First-principles data

TlCaF₃ (space group P4/nmm, no. 129) by a learned potential, harmonic, on a structure that the potential relaxed and DFT didn't → upper-to-lower edge frequency ratio of the lowest phonon band gap (machine-learning potential, 1 if no gap) 1, zero-point vibrational energy (ZPVE) from a machine-learning interatomic potential 39.2 meV atom⁻¹, vibrational entropy at 298 K by a learned potential 151.5 J/(mol K)
Y2CI (space group P63/mmc) by PET-OMAD, quasi-harmonic to first order, at constant pressure (on a structure that the potential relaxed and DFT didn't) → heat capacity at constant pressure at 300 K by a learned potential 92.8 J/(mol K)
Rb₂Mg₂HF₅ (space group P4/mmm, no. 123) by PBEsol, harmonic → PBEsol vibrational entropy S_vib at 298 K 244 J/(mol K), min ωph(q) over cell-doubling q (PBEsol, < 0 if imaginary) 74 cm^-1, highest zone-centre vibrational frequency in PBEsol neglecting LO–TO splitting 1088 cm^-1, average phonon wavenumber in GGA-PBEsol 298 cm^-1, PBEsol zero-point energy 55.5 meV atom⁻¹, top-to-bottom frequency ratio of the lowest-lying gap in the PBEsol phonon spectrum (1 when there is no gap) 1.09
SrTiN₂ (space group P4/nmm, no. 129) by PET-OMAD, quasi-harmonic to first order, at constant pressure (on a structure that the potential relaxed and DFT didn't) → heat capacity at constant pressure at 300 K by a learned potential 78.4 J/(mol K)
Sr₃WO₄F₄ (space group P-43m, no. 215) by r²SCAN, harmonic, at constant volume → harmonic vibrational heat capacity at 298 K calculated with r2SCAN 248 J/(mol K)
BeCrO₄ (space group I-4, no. 82) by PET-MAD, harmonic (on a structure that the potential relaxed and DFT didn't) → upper-to-lower edge frequency ratio of the lowest phonon band gap (machine-learning potential, 1 if no gap) 1.35, zero-point vibrational energy (ZPVE) from a machine-learning interatomic potential 88.9 meV atom⁻¹, vibrational entropy at 298 K by a learned potential 102.0 J/(mol K), harmonic phonon heat capacity at 298 K calculated with a machine-learned potential 97.8 J/(mol K)
Ba₂NF (space group R-3m, no. 166), temperature: 300 by PET-OMAD, anharmonic (SCPH), at 300 K (on a structure that the potential relaxed and DFT didn't) → SCPH atomic volume at 300 K using a machine learning interatomic potential 22.95 Å³ per atom, vibrational entropy at 300 K from SCPH with a machine-learning potential 154.4 J/(mol K)
Pd₂CuZn (space group Fm-3m, no. 225), element: Cu by r²SCAN, harmonic, at constant volume → harmonic vibrational heat capacity at 298 K calculated with r2SCAN 94.8 J/(mol K)
NaInS₂ (space group R-3m, no. 166) by PBEsol → entropy S at T = 298.15 K 128.84 J/(mol K)
InGa₂N₃ (space group P3m1, no. 156) by PET-OMAD-S (machine-learned potential) → frequency of the lowest Γ-point optical mode (negative values denote imaginary frequencies) 81.64 cm^-1, direction-averaged CLTE at 300 K 4.317 ppm/°C, linear thermal expansion coefficient perpendicular to the c axis at 300 K 5.165 ppm/°C, αc at 300 K 2.621 ppm/°C, overall Grueneisen parameter (T = 300 K) 0.837, constant-pressure heat capacity at 300 K 112.26 J/(mol K)
La₂Ni₂I (space group P2₁/m, no. 11) by r²SCAN+rVV10, harmonic, at constant volume → harmonic vibrational heat capacity at 298 K calculated with r2SCAN 121.5 J/(mol K)
delafossite CuCoO₂ (space group R-3m, no. 166) by PET-OMAD, quasi-harmonic to first order, at constant pressure (on a structure that the potential relaxed and DFT didn't) → heat capacity at constant pressure at 300 K by a learned potential 73.2 J/(mol K)
alpha-Li₃Sb by PBEsol → entropy S at T = 298.15 K 111.04 J/(mol K)
Li₅NdB₁₆O₂₈ (space group P1, no. 1) by r²SCAN, quasi-harmonic to first order, at constant pressure, with the electrons' part, if any → r2SCAN isobaric heat capacity at 300 K 660 J/(mol K)
LiNi₄O₅ (space group I4/m, no. 87) by PET-OMat, quasi-harmonic to first order, at constant pressure, on a structure that the potential relaxed and DFT didn't → heat capacity at constant pressure at 300 K by a learned potential 214 J/(mol K)
NaCaGdF₆ (space group P3, no. 143) by PBEsol, harmonic → maximum lattice vibrational frequency at the PBEsol level 446 cm^-1, PBEsol frequency of the most unstable phonon mode (negative, or 0 if no mode is unstable) 0 cm^-1, PBEsol frequency of the lowest zone-center optical mode (imaginary given as negative) 79 cm^-1, constant-volume heat capacity at 298 K (PBEsol, harmonic approximation) 198.0 J/(mol K)
Ga3N2As (space group I-4m2) by PET-OMAD-S (machine-learned potential) → frequency of the lowest Γ-point optical mode (negative values denote imaginary frequencies) 97.50 cm^-1, direction-averaged CLTE at 300 K 5.633 ppm/°C, overall Grueneisen parameter (T = 300 K) 0.891, constant-pressure heat capacity at 300 K 123.24 J/(mol K), entropy S at T = 298.15 K 140.34 J/(mol K)
Mg₂Pd₆B (space group Fm-3m, no. 225) by PBEsol, quasi-harmonic to first order, at constant pressure, with the electrons' part, if any → isobaric heat capacity Cp at 300 K (PBEsol) 207.9 J/(mol K)
dolomite-type MgB₂SnO₆ by PET-OMAD-S (machine-learned potential) → frequency of the lowest Γ-point optical mode (negative values denote imaginary frequencies) 211.4 cm^-1, direction-averaged CLTE at 300 K 6.793 ppm/°C, overall Grueneisen parameter (T = 300 K) 1.060, constant-pressure heat capacity at 300 K 157.3 J/(mol K), entropy S at T = 298.15 K 133.2 J/(mol K); vs experiment: linear thermal expansion coefficient 19 10⁻⁶/K (along c)
4H-ZnS by PET-OMAD-S (machine-learned potential) → entropy S at T = 298.15 K 58.82 J/(mol K); vs experiment: ZnS (F-43m): standard entropy 57.7 J/(mol K) (298 K, more stable of two crystalline forms)
alpha-cristobalite SiO₂ (space group P4₁2₁2, no. 92), at 3 GPa by PET-OMAD-S (machine-learned potential) → frequency of the lowest Γ-point optical mode (negative values denote imaginary frequencies) 70.25 cm^-1, direction-averaged CLTE at 300 K 19.05 ppm/°C, overall Grueneisen parameter (T = 300 K) 0.771, constant-pressure heat capacity at 300 K 45.36 J/(mol K), entropy S at T = 298.15 K 43.14 J/(mol K); vs experiment: SiO2 (P41212) at ambient pressure: heat capacity 44.94 J/(mol K) (298.15 K, evaluated compilation); SiO2 (α cristobalite, P41212) at ambient pressure: standard entropy 10.2 cal/(mol K) (298 K); SiO2 (α-cristobalite, P41212) at ambient pressure: linear thermal expansion coefficient 12.5 10⁻⁶/K (293 to 373 K); SiO2 (α-quartz, P3121) at ambient pressure: Grüneisen parameter 0.69 (single crystal, 298 K)
ZrMoGe (space group Pnma, no. 62), element: Ge by PBEsol, harmonic, at constant volume → constant-volume heat capacity at 298 K (PBEsol, harmonic approximation) 69.3 J/(mol K)
alpha-RuP4 (space group P21/c) by PET-OMAD, quasi-harmonic to first order, at constant pressure (on a structure that the potential relaxed and DFT didn't) → heat capacity at constant pressure at 300 K by a learned potential 102.5 J/(mol K)
BaCaNi4P4 (space group P4/mmm) by PBEsol, harmonic → top-to-bottom frequency ratio of the lowest-lying gap in the PBEsol phonon spectrum (1 when there is no gap) 1.04, PBEsol zero-point energy 39.6 meV atom⁻¹, PBEsol vibrational entropy S_vib at 298 K 287 J/(mol K)